Computed values

## Ba3Bi2 (P-3m1)
r²SCAN results
net spin moment: 0.00 Bohr magnetons per atom

## SrCu2SiSe4 (Ama2)
DD-RSH-CAM with spin-orbit coupling results
theoretical E_gap: 2.96 eV

## A15 Ta3Sb
r²SCAN results
atomic volume: 18.3 Å3/atom
observed: volume = 18.24 Å³/atom (diffraction)

## NaHg2 (Fd-3m)
WC results
theoretical E_gap: 0.00 eV
observed: NaHg2 (hexagonal, P6/mmm): band gap = 0 eV (a metal, no gap)

## wurtzite GaN (P63mc)
AM05 results
theoretical lowest direct bandgap: 2.015 eV
observed: band gap = 3.44 eV (2H, direct)

## zincblende ZnS
GW (G0W0@PBE) results
theoretical lowest direct bandgap: 3.337 eV
observed: band gap = 3.68 eV (cubic, 298 K)

## SrSO4 (I-42m)
r²SCAN results
atomic volume: 14.3 Å3/atom
observed: SrSO4 (Pnma): volume = 12.83 Å³/atom (diffraction)

## LaCuSb2 (Cmcm)
r2SCAN+rVV10, from the Fermi surface results
average plasma frequency: 4.38 eV

## Fe3Si (Pm-3m), element: Fe
r2SCAN, contact part results
Fermi contact field at the iron nucleus: 21.0 T

## CrAs2O7 (P21/c)
r2SCAN+U results
relative volume change on filling with lithium: 7.8 %
average lithium insertion voltage: 4.58 V
average Li binding energy at interstitial sites: 4.58 eV atom⁻¹
moles of Li atoms taken up per mole of host formula units: 1
energy above competing phases after full Li insertion: 26 meV/atom

## CaAuBi (F-43m)
r2SCAN+rVV10 results
crystal density: 9.15 g/cc
ΔE vs. competing phases: -94 meV/atom
E_coh: 3.65 eV atom⁻¹
N(E_F): 0.09 per eV per atom

## HfZrN2 (P-6m2)
PBEsol results
lowest optical-branch frequency at the BZ center (negative for an imaginary mode): 155.5 cm-1
ab-plane electron-phonon resistivity at 300 K: 27.64 μΩ·cm
phonon resistivity ρ_ph parallel to c at T = 300 K: 7.692 μΩ·cm
electron-phonon coupling parameter: 0.346
mean free path of electrons at 300 K: 9.745 nm

## Gd3Ni3Bi4 (I-43d)
r²SCAN results
remark: the magnetic order is undecided
net spin moment: 0.71 Bohr magnetons per atom

## CClOF3 (Cm)
rev-vdW-DF2 results
theoretical E_gap: 3.21 eV

## zinc-blende GaAs (F-43m), +1.5% shear strain between [110] and [001]
PBEsol results
lowest optical-branch frequency at the BZ center (negative for an imaginary mode): 265.7 cm-1
average κ_L at 300 K: 35.99 W m-1 K-1
κ_l,avg (300 K, no isotope scattering): 36.73 W m-1 K-1
observed: unstrained GaAs (F-43m): thermal conductivity = 46 W/(m K) (typical value)

## CsCl-type ZrRu
PBEsol results
crystal density: 9.456 g/cc
average nearest-neighbor distance: 2.799 Å
unit-cell edge length a: 3.232 Å
Zr-site bond length averaged over the 8 nearest neighbours: 2.799 Å
observed: a = 3.253 Å (diffraction)

## LiPtH2 (P4/mmm)
r²SCAN results
crystal density: 9.65 g/cc
ΔE vs. competing phases: 22 meV/atom
E_coh: 3.41 eV atom⁻¹
N(E_F): 0.13 per eV per atom

## La3Al (Pm-3m)
r²SCAN results
net spin moment: 0.00 Bohr magnetons per atom

## FeTcF6 (P-1)
r2SCAN+U results
largest atom-resolved magnetic moment: 3.48 μ_B
μ_0M: 0.11 T
energy gain of the FM state over the most stable alternative spin configuration: -28.6 meV per magnetic atom

## NaCaC9 (P-3m1), compare: mixture
PBEsol results
electronic band gap from the PBE functional revised for solids (PBEsol): 0.00 eV

## B3 BeSe
GW (G0W0@PBE) results
theoretical E_gap: 3.65 eV
observed: band gap = 4.2 eV

## KSnSb (R3m)
r2SCAN+rVV10 results
highest hole effective mass in any crystal direction: 1.87 mₑ
VB1–VB2 splitting at the VBM: 0.73 eV
minimum CB to CB+1 separation ΔE_min around the CBM: 1.42 eV
minimum energy spacing between the highest and second-highest valence bands near the band edge: 0.56 eV
heavier-carrier mean m*: 0.34 mₑ
contrast in directionality between electrons and holes: 20.4

## Si
HSE06 results
theoretical E_gap: 1.17 eV
observed: band gap = 1.12 eV (diamond structure)

## KCuCoF6 (P4/nmm)
r2SCAN+U results
atomic volume: 13.7 Å3/atom

## Rb3CrF6 (Fm-3m)
r2SCAN+U results
crystal density: 3.81 g/cc
ΔE vs. competing phases: 13 meV/atom

## ordered Si0.5Ge0.5 (P-3m1), +1% biaxial strain in the (0001) plane
PBEsol results
atomic volume: 21.6 Å3/atom

## Cd3PCl3 (P-3m1)
the Wannier-Mott model (on r2SCAN's masses and permittivity) results
exciton Bohr radius (Wannier-Mott model): 10.3 Å
Wannier-Mott exciton binding energy: 0.156 eV

## LuScW2N6 (Pc), gap: HSE06, wavelength: 800, thickness: 500
r2SCAN+rVV10 with independent particles and HSE06's gap, where absorption reaches 1 per μm results
threshold energy hν for an absorption coefficient of 1 per micron: 2.25 eV

## zinc-blende CdSe (F-43m), +0.8% biaxial strain in the (001) plane
HSE06@PBE results
theoretical E_gap: 1.32 eV
observed: unstrained CdSe (zincblende, F-43m): band gap = 1.7 eV (300 K)

## TlCuCoWO6 (P1)
r2SCAN+U results
crystal density: 7.27 g/cc
ΔE vs. competing phases: 112 meV/atom

## Ti3B5C (P-62m)
r²SCAN results
crystal density: 4.65 g/cc
ΔE vs. competing phases: 105 meV/atom
E_coh: 6.78 eV atom⁻¹
N(E_F): 0.25 per eV per atom

## K3Be4(P3O10)(PO4)2 (C2)
r2SCAN+rVV10 results
remark: without LO-TO splitting
maximum zone-center phonon frequency (no LO-TO splitting): 1281 cm-1